Simulation summary

Task: estimate the PBEsol+DMFT result for V2Ir3In (P4/mmm).
Answer: electronic heat capacity coefficient γ 17.628 mJ/(mol K²)

Q: What does PBEsol+DMFT give for Ni₃PdZr₂HfAs₄ (Pm)?
A: The electronic heat capacity coefficient γ is 4.28 mJ/(mol K²).

Q: What does PBEsol+DMFT give for Ni₃Hf (Pm3̄m) (at the lattice parameters of HfIr₃)?
A: The electronic heat capacity coefficient γ is 6.092 mJ/(mol K²).

Task: estimate the PBEsol+DMFT result for NiVSb (P6₃/mmc).
Answer: electronic heat capacity coefficient γ 16.953 mJ/(mol K²)

Task: estimate the PBEsol+DMFT result for GaMoHf (I4mm).
Answer: electronic heat capacity coefficient γ 9.135 mJ/(mol K²)

Task: estimate the PBEsol+DMFT result for TiYC (P4/nmm) (at the lattice parameters of YTiO).
Answer: electronic heat capacity coefficient γ 6.552 mJ/(mol K²)

Task: estimate the PBEsol+DMFT result for MoV₂HfN₂ (Imm2).
Answer: electronic heat capacity coefficient γ 10.512 mJ/(mol K²)

Task: estimate the PBEsol+DMFT result for Rh₄SrP₃ (P4/mmm) (sheared by +1.2% between the [110] and [001] axes).
Answer: electronic heat capacity coefficient γ 6.352 mJ/(mol K²)

Task: estimate the PBEsol+DMFT result for Fe₂LaGe₂ (I4/mmm).
Answer: electronic heat capacity coefficient γ 11.585 mJ/(mol K²)
In the lab, it shows a Sommerfeld coefficient of 36 mJ/(mol K²) (from the heat capacity).

Task: estimate the PBEsol+DMFT result for AlZnCuCo (Cmm2).
Answer: electronic heat capacity coefficient γ 6.192 mJ/(mol K²)

Task: estimate the PBEsol+DMFT result for VW (Fd-3m) (-0.75% biaxial strain in the (111) plane).
Answer: electronic heat capacity coefficient γ 5.412 mJ/(mol K²)

Q: What does PBEsol+DMFT give for W₃CrTa₄N₄ (I4mm) (remark: doubtful: the k-mesh, or the interpolation on it, may be too coarse)?
A: The electronic heat capacity coefficient γ is 9.40 mJ/(mol K²).